DFT results

We ran r2SCAN on La1 Mn1 N2 in Pmmn, No. 59 (at 600 K) and found that its cubic-to-harmonic force ratio in percent at classical thermal displacements is 20, its four-phonon percentage of the total scattering rate of heat-carrying phonons is 9 and its wave-like tunneling share of κ$_{L}$ in percent is 9. When Rb3AlF6 in C2/m is calculated with r²SCAN shifted to the HSE06 gap, the long-wavelength limit of the optical refractive index n$_{∞}$ is 1.42, the ion-clamped dielectric constant is 2.00, the n at 589 nm is 1.42, the optical birefringence (λ → ∞) is 0.001, the birefringence at 589 nm is 0.001 and the Abbe number (ν$_{d}$) is 110. When Ni5 Pd2 Pt5 in C2/m, No. 12 is calculated with r2SCAN, the electronic density of states at the Fermi level N(E$_{F}$) is 1.08 per eV per atom. When P4 Sn3 in P$\bar{4}$3m, No. 215 is calculated with r2SCAN, the computed min. direct gap is 1.174 eV. When F1 La1 Se1 in P6$_{3}$/mmc, No. 194 is calculated with r2SCAN, the average vibrational frequency of the lanthanum atoms is 117 cm-1, the average vibrational frequency of the selenium atoms is 126 cm-1 and the average vibrational frequency of the fluorine atoms is 265 cm-1. When Co1 In2 La6 Pt1 in P$\bar{1}$, No. 2 is calculated with r2SCAN, the ⟨V$_{Bader}$⟩(La) is 27.9 Å³, the ⟨V$_{Bader}$⟩(Co) is 22.9 Å³, the ⟨V$_{Bader}$⟩(Pt) is 32.5 Å³ and the ⟨V$_{Bader}$⟩(In) is 52.3 Å³. We ran HSE06 on K2 S2 Zn1 in Ibam, No. 72 and found that its computed band gap is 3.91 eV. In experiments on it, the band gap is 3.9 eV (powder, diffuse reflectance). When Au1 Cu2 S4 Si1(100) surface in I$\bar{4}$2m, No. 121 (13.4 Å film) is calculated with r²SCAN-L, the computed band gap is 0.00 eV. When the (001) surface of C14H16Ag2F6N6O8S2 in C2/m (ending in O over 2 H, from the bulk band edges) is calculated with HSE06, the surface electron affinity (EA) is 3.70 eV. We ran r2SCAN on Al4 Au1 Ba3 in Pmmn, No. 59 and found that its volume-normalized absorption cross section of a small nanosphere in water (400–700 nm) is 20 μm²/μm³ and its volume-normalized absorption cross section of a small nanosphere in water (700–1350 nm) is 5.8 μm²/μm³. When Sr8Zr2Ta19Fe19Co2Sb21S8 in Imm2 (gap: HSE06, wavelength: 365, period: 100, width: 30, height: 150) is calculated with r²SCAN with the gap of HSE06, with independent particles, the refractive index n of the film at 365 nm is 3.33 and the k (film, λ = 365 nm) is 2.81. When Ir1 Rh1 Sn2 Sr1 in P4/nmm, No. 129 is calculated with r2SCAN, the imaginary part of the dielectric constant due to interband transitions at 3 eV is 7.6 and the imaginary part of the dielectric constant due to interband transitions at 5 eV is 5.6. When Cu1 Fe4 Mn1 O8 in F$\bar{4}$3m, No. 216 is calculated with r²SCAN+U, the spontaneous magnetization is 1.07 T and the spin polarisation at the Fermi level is 100 %. We ran r2SCAN on Br5 Cl1 Cs2 Pb1 in I4mm, No. 107 and found that its lowest optical phonon frequency at Γ (imaginary shown as negative) is 26.72 cm-1. When At2 Hg1 in P4$_{2}$/nmc, No. 137 is calculated with r²SCAN+D3(BJ), the lowest optical phonon frequency at Γ (imaginary shown as negative) is 10.89 cm-1. When Al1 Sb2 Zr5 in I4/mcm, No. 140 is calculated with r2SCAN, the ρλ product along the least favorable axis is 44.4 ×10⁻¹⁶ Ω m². When a neutral phosphorus-site vacancy in Al1 In1 P2 in I$\bar{4}$2d, No. 122 (P-rich) is calculated with r2SCAN, the formation energy of the unrelaxed defect is 4.24 eV and the net moment change is 1 μB. We ran r2SCAN on Ag3 La3 Zn1 in C2/m, No. 12 and found that its formation enthalpy is -0.28 eV atom⁻¹. When rock salt MgS is calculated with AFQMC, the cohesive energy is 4.021 eV atom⁻¹. In experiments on it, the cohesive energy is 185 kcal/mol (six-coordinate structure). We ran r2SCAN on H26 Mg7 Sr6(001) surface in C2/m, No. 12 (terminated by 2 H, with 2 Mg beneath, from the bulk band edges) and found that its surface ionisation energy is 5.45 eV. When H2 Hf3 Mg2 N8 Ta2 in Fmmm, No. 69 is calculated with r2SCAN, the net spin moment is 0.00 μB/atom. We ran r²SCAN+rVV10 on Br2 Cs2 I2 Pd1 in Pmm2, No. 25 and found that its ⟨V$_{Bader}$⟩(Cs) is 38.8 Å³, its ⟨V$_{Bader}$⟩(Pd) is 26.4 Å³, its ⟨V$_{Bader}$⟩(I) is 49.8 Å³ and its ⟨V$_{Bader}$⟩(Br) is 39.4 Å³. We ran r2SCAN on Cu1 Pt2 Ti1 in Pmmn, No. 59 and found that its Ti-site V$_{zz}$ is 1.84 ×10²¹ V/m², its EFG asymmetry parameter η at the Ti site is 0.45, its magnitude of C$_{Q}$(Ti) is 11.0 MHz, its max. NQR freq. (Ti) is 2.31 MHz, its Cu-site V$_{zz}$ is 3.15 ×10²¹ V/m² and its EFG asymmetry parameter η at the Cu site is 0.06. When Al1 O5 Ti1 Y1 in Pbam, No. 55 is calculated with HSE06, the computed band gap is 5.21 eV.